Simulation summary

r2SCAN shifted to the HSE06 gap run on barium nitridoborate in P212121 finished: static refractive index n(0) = 2.04, optical permittivity ε_opt = 4.17, index of refraction at 589 nm = 2.12, long-wavelength Δn = 0.173, birefringence value (Δn) at λ = 589 nm = 0.202, constringence = 19
PBEsol run on O'3-sodium nickel oxide in C2/m, -0.75% biaxial strain in the (001) plane finished: calculated energy gap = 0.00 eV
r2SCAN run on LaOS in Cmce, (110) surface, ending in La over S, from the bulk band edges finished: E_vac − E_VBM = 3.36 eV
r2SCAN run on MnRhGe in Pnma finished: V/N = 14.9 Å3/atom; vs measured: MnRhGe (Ima2): volume = 14.71 Å³/atom (diffraction)
SCAN run on alpha-TiPt (remark: in its own antiferromagnetic order) finished: net spin moment = 0.00 μ_B/atom
r2SCAN+rVV10 run on Na2In2GeSe6 in Cc finished: average Bader volume per Na atom = 10.6 Å³, average Bader volume per In atom = 20.2 Å³, average Bader volume per Ge atom = 15.1 Å³, average Bader volume per Se atom = 39.1 Å³
r2SCAN run on Sr3Lu4O9 in R3, at 600 K finished: median free path ℓ of the phonons that carry heat = 36 nm, thermal-conductivity-weighted median phonon group velocity = 2.6 km s⁻¹, median phonon scattering time for heat-carrying modes = 8.9 ps
r2SCAN run on La4Pd3Rh in P-1 finished: V/N = 25.1 Å3/atom
HSE06 with spin–orbit coupling run on Be2Ge2As3P in C2, conduction-band electrons finished: (PF/τ)_max (300 K) = 7.1 ×10¹⁰ W/(m K² s), (PF/τ)_max (600 K) = 32 ×10¹⁰ W/(m K² s), (PF/τ)_max (900 K) = 72 ×10¹⁰ W/(m K² s)
r2SCAN run on Na2CdHfO4 in P2/m finished: EFG tensor eigenvalue Vzz for Cd = 11.6 ×10²¹ V/m², EFG asymmetry (Cd) = 0.18, EFG tensor eigenvalue Vzz for Hf = 20.3 ×10²¹ V/m², EFG asymmetry (Hf) = 0.69, magnitude of the Hf quadrupole coupling constant = 1654 MHz, highest ν_NQR(Hf) = 337 MHz
PBEsol run on AgGaSnS4 in I-4 finished: average electron effective mass = 0.20 m₀
PBEsol+DMFT run on LaCoIrGe2 in I-4m2 finished: maximum dynamically screened moment of a d shell in the paramagnetic state = 0.280 Bohr magnetons, largest instantaneous d-shell moment m_inst = 1.449 Bohr magnetons, mass enhancement m*/m = 1.286
SevenNet-l3i5 (machine-learned potential) run on chromium monoboride in Cmcm, +1.2% shear strain between [100] and [010] finished: frequency of the lowest Γ-point optical mode (negative values denote imaginary frequencies) = 194.5 cm-1
r2SCAN+rVV10 run on Cs2BaSrBr6 in P21/c finished: formation energy relative to the convex hull = 45 meV atom⁻¹, E_coh per atom = 3.75 eV per atom, density = 3.85 g/cm3
PBEsol run on HfRu2Ga in P4/mmm finished: V/N = 14.9 Å3/atom
AM05 run on SnGaF5 in C2/c, Au replacing Sn (Au(Sn)), 1 in 4 (remark: doubtful: it includes the strain energy of another functional's geometry) finished: substitution energy = 5.00 eV
rSCAN run on Ti4As3 in I-43d, neutral As vacancy defect (Vac(As)), 28-atom cell finished: mean density of states in a window of roughly ±0.4 eV centred on EF = 0.711 states/eV per atom
r2SCAN with spin–orbit coupling run on In2TiO5 in Cmcm, holes finished: Seebeck coefficient (1e+18 cm⁻³ doping, 300 K) = 664 μV K⁻¹, Seebeck coefficient (1e+19 cm⁻³ doping, 300 K) = 466 μV K⁻¹, Seebeck coefficient (1e+20 cm⁻³ doping, 300 K) = 271 μV K⁻¹, Seebeck coefficient (1e+21 cm⁻³ doping, 300 K) = 106 μV K⁻¹
r2SCAN+rVV10 run on Ta5Se8 in C2/m finished: density = 9.38 g/cm3, formation energy with respect to competing phases = 43 meV atom⁻¹, E_coh per atom = 5.74 eV per atom, electronic density of states at the Fermi level N(EF) = 0.24 per eV per atom
PET-OMat-S (machine-learned potential) run on MnRuCoAl in F-43m finished: frequency of the lowest Γ-point optical mode (negative values denote imaginary frequencies) = 220.7 cm-1
r2SCAN run on SrIrGa2 in R-3m finished: average Bader volume per Sr atom = 20.1 Å³, average Bader volume per Ir atom = 29.9 Å³, average Bader volume per Ga atom = 18.7 Å³
r2SCAN run on V2GaC in P63/mmc, +1% biaxial strain in the (0001) plane finished: a-axis length = 2.947 angstrom, lattice constant c = 12.69 angstrom, density = 6.393 g/cm3, mean nearest-neighbor separation = 2.186 angstrom, shortest Ga–neighbor distance in the first coordination shell = 2.693 angstrom, maximum first-shell Ga–neighbour separation r_max = 2.947 angstrom; vs measured: unstrained V2GaC (P63/mmc): a = 2.937, c = 12.875 Å (295 K, powder XRD), density = 6.39 g/cm³ (theoretical density from lattice parameters)
HSE06 with spin–orbit coupling run on Al2SiO in I-42d finished: undoped a-axis Seebeck coefficient at 300 K = 30 μV K⁻¹, undoped a-axis Seebeck coefficient at 600 K = 32 μV K⁻¹, undoped a-axis Seebeck coefficient at 900 K = 31 μV K⁻¹, Seebeck coefficient Sc of the undoped material at 300 K = -1 μV K⁻¹, Seebeck coefficient Sc of the undoped material at 600 K = -10 μV K⁻¹, Seebeck coefficient Sc of the undoped material at 900 K = -13 μV K⁻¹
r2SCAN run on Pb13O10Br6 in C2/c finished: Bader partial charge averaged over Pb sites = 1.27 e, Bader partial charge averaged over O sites = -1.24 e, Bader partial charge averaged over Br sites = -0.70 e